{"formula": "alpha-Ti", "xc": "PET-OMat-S (machine-learned potential)", "Voigt–Reuss–Hill shear modulus [GPa]": 60.31, "aggregate Young's modulus Y (VRH) [GPa]": 152.5, "C11 [GPa]": 196.1, "C12 [GPa]": 45.57, "C13 [GPa]": 72.09, "C33 [GPa]": 202.6, "experiment": "shear modulus = 42 GPa (α (hcp), polycrystal, 298 K), Young's modulus = 110 GPa (hcp), C11 = 162.4 GPa (single crystal), C12 = 92 GPa (hcp, single crystal, 298 K), C13 = 69 GPa (hcp, single crystal, 298 K), C33 = 181 GPa (hcp)"}
{"formula": "wurtzite BP", "sg": "#186", "xc": "PBEsol, at 300 K with vibrations", "PBEsol volume at 300 K including vibrational effects [A^3/atom]": 11.65, "experiment": "BP (F-43m): volume = 11.68 Å³/atom (diffraction)"}